- triclinic C16H8F6O6S2 (space group P-1, #2): HSE06 calculated least direct gap 2.53 eV, calculated band gap with spin-orbit coupling 2.53 eV
- hexagonal SrYSi4N7 (space group P63mc, #186): HSE06 calculated least direct gap 4.32 eV, calculated band gap with spin-orbit coupling 4.16 eV
- monoclinic SrFeCr2O8 (space group C2/m, #12): r²SCAN+U calculated least direct gap 0.95 eV
- monoclinic Sc3WN5 (space group C2/m, #12): r2SCAN calculated least direct gap 1.50 eV
- monoclinic LiVO(CO3) (space group P21/c, #14): HSE06 calculated least direct gap 2.86 eV
- orthorhombic K3AsS4 (space group Pnma, #62): HSE06 calculated least direct gap 3.33 eV, density 2.27 g/cm³, energy above competing phases -52 meV/atom
- monoclinic Ba3V4O13 (space group C2/c, #15): r²SCAN+U calculated least direct gap 3.46 eV
- tetragonal CaAtF (space group P4/nmm, #129): r²SCAN+rVV10 calculated least direct gap 3.86 eV, calculated band gap with spin-orbit coupling 3.00 eV, calculated least direct gap with spin-orbit coupling 3.00 eV
- orthorhombic KLiO (space group Pnma, #62): HSE06 calculated least direct gap 4.21 eV, calculated band gap with spin-orbit coupling 4.19 eV
- C10H7BF2N2O2 (space group P-1): r²SCAN+rVV10 calculated least direct gap 2.57 eV
- monoclinic TlTa(PO4)2 (space group C2/m, #12): HSE06 calculated least direct gap 4.67 eV, calculated band gap with spin-orbit coupling 4.53 eV, calculated least direct gap with spin-orbit coupling 4.62 eV
- triclinic CuV2O6 (space group P-1, #2): r²SCANh calculated least direct gap 3.08 eV, density 3.93 g/cm³, energy above competing phases -4 meV/atom
- trigonal TlGaUBr6 (space group P-31c, #163): HSE06 calculated least direct gap 2.27 eV
- monoclinic Ba4Te3F2 (space group C2/m, #12): r²SCAN+rVV10 calculated least direct gap 2.15 eV, calculated band gap with spin-orbit coupling 1.87 eV
- monoclinic BaPbO2 (space group P21/c, #14): HSE06 calculated least direct gap 3.57 eV
- monoclinic AgVP2O7 (space group P21/c, #14): HSE06 calculated least direct gap 3.24 eV
- triclinic C24H28Nd2O26 (space group P-1, #2): HSE06 (remark: 4f levels left out) calculated least direct gap 2.91 eV
- BiGeRuO7 (space group P1): r²SCAN+rVV10 calculated least direct gap 0.13 eV
- rhombohedral Ba3GdIrO6 (space group R-3c, #167): HSE06 calculated least direct gap 3.31 eV, calculated band gap with spin-orbit coupling 3.11 eV
- orthorhombic La2OSeCl2 (space group Pmc21, #26): HSE06 calculated least direct gap 2.85 eV, calculated band gap with spin-orbit coupling 2.83 eV
- Al2CS (space group R-3m): HSE06 calculated least direct gap 3.97 eV
- orthorhombic LiMnPaSe4 (space group Imma, #74): HSE06 calculated least direct gap 1.75 eV, calculated band gap with spin-orbit coupling 1.58 eV
- cubic NpP2O7 (space group Pa-3, #205): HSE06 calculated least direct gap 3.86 eV
- trigonal PbNpZrO6 (space group P-31c, #163): r2SCAN calculated least direct gap 1.87 eV, calculated band gap with spin-orbit coupling 1.60 eV
- rhombohedral TlBiHf2(BO3)4 (space group R-3, #148): HSE06 calculated least direct gap 4.95 eV, calculated band gap with spin-orbit coupling 3.93 eV
- monoclinic BiIrCl6 (space group C2, #5): HSE06 calculated least direct gap 3.09 eV, calculated band gap with spin-orbit coupling 2.38 eV, calculated least direct gap with spin-orbit coupling 2.44 eV
- 3R-MoTe2: HSE06 calculated least direct gap 1.52 eV, calculated band gap with spin-orbit coupling 1.12 eV [expt.: MoTe2 (2H): band gap 1.0 eV (indirect); MoTe2 (P63/mmc): smallest direct gap 1.03 eV (room-temperature photoluminescence)]
- orthorhombic BiSbSe3: HSE06 calculated least direct gap 1.40 eV, calculated band gap with spin-orbit coupling 0.99 eV, calculated least direct gap with spin-orbit coupling 1.05 eV
- monoclinic FeCrV2O8 (space group C2/m, #12): r²SCAN+U calculated least direct gap 1.86 eV
- RbK2Sn2Br7 (space group Imm2): r²SCAN+rVV10 calculated least direct gap 1.96 eV, calculated band gap with spin-orbit coupling 1.85 eV
- NaCl-type KH: GW (G0W0 from r²SCAN) calculated least direct gap 6.30 eV, quasiparticle weight at valence top 0.77, quasiparticle weight at conduction bottom 0.84
- CsAg2I3 (space group Pnma): HSE06 calculated least direct gap 3.36 eV, calculated band gap with spin-orbit coupling 3.06 eV, calculated least direct gap with spin-orbit coupling 3.06 eV